DFT results

crystal & space group & case & experiment & method & result \\
\hline
monoclinic Co$_2$PS$_3$ & P2$_1$, No. 4 & - & - & DFT-r2SCAN & formation energy -0.50 eV/atom \\
trigonal WMo$_2$Te$_2$Se$_2$S$_2$ & P3m1, No. 156 & - & - & r2SCAN+rVV10 & electrons per atom (filled shells, Te 5p) 4.0; band centre from the valence band top (filled shells, Te 5p) -3.41 eV; electrons per atom (filled shells, Se 4p) 4.2; band centre from the valence band top (filled shells, Se 4p) -3.92 eV; electrons per atom (filled shells, S 3p) 4.3; band centre from the valence band top (filled shells, S 3p) -4.71 eV \\
orthorhombic LaPt$_2$Cu & Cmmm, No. 65 & - & - & PET-OMat-S (machine-learned potential) & volume 18.6 Å³/atom \\
CaGeSiO5 & C2/c & at 600 K & - & DFT-r2SCAN & cubic forces at classical thermal displacements percent of harmonic 19; four phonon percent of heat carrying phonons scattering 11; tunnelling percent of conductivity 21 \\
Sr2Au2In3 & C2/m & - & - & DFT-r2SCAN & bulk modulus 50 GPa \\
triclinic FeH$_2$C$_8$O$_8$F$_{12}$ & P-1, No. 2 & - & - & r2SCAN+U+rVV10 & field gradient Vzz (Fe) 17.3 ×10²¹ V/m²; field gradient's asymmetry (Fe) 0.02 \\
tetragonal YSi$_2$(101) on a rhombohedral CaSnF$_6$(01-12) substrate & - & - & - & r2SCAN+rVV10 & shortest distance across 2.14 Å; interface dipole -1.27 eV \\
trigonal CaMn$_2$P$_2$ & P-3m1, No. 164 & - & - & DFT-r2SCAN & net magnetic moment 0.00 μB/atom \\
tetragonal MgBeS$_2$ & I-42d, No. 122 & Be$_{\mathrm{Mg}}$ center, at the allowed chemical potentials that minimize its formation energy & - & r2SCAN with HSE06 band edges & formation energy with Fermi level in mid gap 0.30 eV \\
PbSeS (S content 37.8%) & Fm-3m, No. 225 & configurationally random alloy & - & r2SCAN+rVV10 & formation energy -0.67 eV/atom \\
tetragonal Ba$_2$Ca$_2$BiAsO & I4mm, No. 107 & - & - & DFT-HSE06 & calculated band gap 0.90 eV \\
CrTe5 & Cmmm & - & - & DFT (LDA) & density of states within about 0.2 eV of the Fermi level 0.375 states/eV per atom; spin polarisation near the Fermi level 13.23 %; largest spin moment on one atom 3.640 μB \\
cubic LaPt$_2$(111) on a cubic Al(111) substrate & - & - & - & r2SCAN+rVV10 & shortest distance across 2.48 Å \\
cubic Ti$_3$Bi & Pm-3n, No. 223 & - & - & DFT-r2SCAN & wavelength (dip in reflectance) 410 nm; reflectance (dip in reflectance) 41 % \\
monoclinic Ca$_2$NiIn$_2$ & C2/m, No. 12 & - & - & DFT-r2SCAN & interband ε2 (0.5 eV) 65; interband ε2 (0.75 eV) 41; interband ε2 (1 eV) 24; interband ε2 (1.25 eV) 19; interband ε2 (1.5 eV) 20; interband ε2 (2 eV) 15 \\
hexagonal lanthanum oxysulphide & P-3m1, No. 164 & hole carriers & - & HSE06 + spin-orbit coupling & Seebeck coefficient at 900 K (doping 1e+18 per cm³) 752 μV/K; Seebeck coefficient at 900 K (doping 1e+19 per cm³) 554 μV/K; Seebeck coefficient at 900 K (doping 1e+20 per cm³) 357 μV/K; Seebeck coefficient at 900 K (doping 1e+21 per cm³) 174 μV/K \\
tetragonal ZrCuGeSi & P4/nmm, No. 129 & - & - & DFT-HSE06 & volume 16.0 Å³/atom \\
hexagonal gallium monosulfide & P6$_3$/mmc, No. 194 & NiAs-type before relaxation & - & rev-vdW-DF2 & volume 18.4 Å³/atom \\
monoclinic MgZn$_3$Se$_4$ & C2/m, No. 12 & constrained to the MgCd$_3$Se$_4$ lattice & - & DFT-HSE06 & calculated smallest direct gap 1.807 eV \\
tetragonal CrRuGa & I4mm, No. 107 & - & - & DFT-r2SCAN & resistivity times mean free path along worst axis 22.4 ×10⁻¹⁶ Ω m² \\
orthorhombic Hf$_3$Co$_2$Rh & Cmmm, No. 65 & - & - & DFT-r2SCAN & states at the Fermi level 0.48 per eV per atom \\
cubic RhNiCu$_2$ & Fm-3m, No. 225 & constrained to the RhNiZn$_2$ lattice & - & LDA (VWN) & net magnetic moment 0.30 μB/atom \\
C14H8N6O4Pb & P21212 & - & - & r2SCAN+rVV10 & mean Bader charge (Pb) 1.46 e; mean Bader charge (C) 0.56 e; mean Bader charge (O) -1.26 e; mean Bader charge (N) -1.01 e; mean Bader charge (H) 0.22 e \\
triclinic C$_4$H$_5$ON$_2$I & P-1, No. 2 & electron transport & - & HSE06 + spin-orbit coupling & Seebeck coefficient at 900 K (doping 1e+18 per cm³) -758 μV/K; Seebeck coefficient at 900 K (doping 1e+19 per cm³) -559 μV/K; Seebeck coefficient at 900 K (doping 1e+20 per cm³) -361 μV/K; Seebeck coefficient at 900 K (doping 1e+21 per cm³) -164 μV/K \\
monoclinic TlTm(SO$_4$)$_2$ & C2/m, No. 12 & - & - & DFT-r2SCAN & electron density of states mass 0.71 m_e; effective density of conduction states at 300 K 1.5e+19 per cm³; distance to the next conduction band 0.67 eV \\
rhombohedral SrZrN$_2$(10-14)/tetragonal CuAlS$_2$(101) & - & - & - & r2SCAN+rVV10 with HSE06 band edges & valence offset (film less substrate) 0.95 eV; conduction offset (film less substrate) -1.04 eV \\
tetragonal Y$_4$Co$_3$Ga$_{16}$ & P4/mmm, No. 123 & - & - & DFT-r2SCAN & plasma energy (a) 3.1 eV; plasma energy (c) 1.5 eV \\
monoclinic Pd$_2$Au$_8$Sn & C2/m, No. 12 & - & - & DFT-r2SCAN & states at Fermi level with spin-orbit coupling 0.36 per eV per atom \\
La2MoO6 & I-42m & - & volume 14.85 Å³/atom (diffraction) & DFT-r2SCAN & volume 16.5 Å³/atom \\
orthorhombic RuOF$_3$ & P2$_1$2$_1$2$_1$, No. 19 & - & - & r2SCAN and HSE06 & electronic permittivity 6.30; ionic permittivity 3.19; refractive index 2.51; birefringence 1.359; reflectance below the gap 0.185; electronic polarisability 9.19 Å³ per formula unit \\
Rb2NaLuBr6 & Fm-3m & - & - & r2SCAN + spin-orbit coupling & valence spin splitting 0.00 meV; valence spin splitting coefficient α 0.00 eV Å; conduction spin splitting 0.00 meV; conduction spin splitting coefficient α 0.00 eV Å \\
monoclinic BaAsS$_3$ & P2$_1$/c, No. 14 & hole carriers & - & r2SCAN + spin-orbit coupling & Seebeck coefficient at 600 K (doping 1e+18 per cm³) 751 μV/K; Seebeck coefficient at 600 K (doping 1e+19 per cm³) 553 μV/K; Seebeck coefficient at 600 K (doping 1e+20 per cm³) 354 μV/K; Seebeck coefficient at 600 K (doping 1e+21 per cm³) 156 μV/K \\